DFT results

## tetragonal RbLiU₂S₅ in I4/mcm
DFT (r2SCAN) results
formation energy per atom: -1.76 eV atom⁻¹

## trigonal Zr₂VS₂Se₄ in P3m1
rev-vdW-DF2 results
DOS within ~0.2 eV of EF: 0.313 states/eV per atom
spin polarization P close to the Fermi level: 64.69 %
maximum local spin moment: 1.232 μ_B

## ilmenite CdSnO₃ in R3̄, pH: 7
a Pourbaix diagram (r2SCAN, with tabulated energies of ions and oxides) results
ΔG_pbx (pH 7, 1.23 V): 0.06 eV atom⁻¹
atomic fraction lost to dissolution or gas evolution at pH 7 and 1.23 V (excluding O and H): 50 %
volume of O-bearing solid corrosion products normalized to the volume of material consumed (pH 7, 1.23 V): 0.6

## cubic NaRa₄Bi₃O₁₂ in Im3̄m
hybrid DFT (HSE06) results
calculated band gap in the presence of spin-orbit coupling: 1.95 eV

## TbYSb2 in P-3m1, (20-21) surface
r2SCAN+rVV10 results
WF: 3.85 eV

## orthorhombic KPaUO₆ in Imma
DFT (r2SCAN) results
principal component of the electric field gradient at the potassium site: -1.24 ×10²¹ V/m²
η of the EFG at K: 0.70
K NQCC (absolute value): 1.81 MHz
highest pure quadrupole resonance frequency of potassium: 0.977 MHz
principal component of the electric field gradient at the protactinium site: -18.1 ×10²¹ V/m²
η of the EFG at Pa: 0.40

## hexagonal ScInO₃ in P6₃/mmc
hybrid DFT (HSE06) results
wavenumber of the lowest-lying optical phonon at the Brillouin zone centre (negative if imaginary): -96.86 cm-1

## VFeSb in F-43m
DFT (r2SCAN) results
volume dependence of the magnetic moment, ∂ln m/∂ln V: 5.56
bulk modulus (K): 61.9 GPa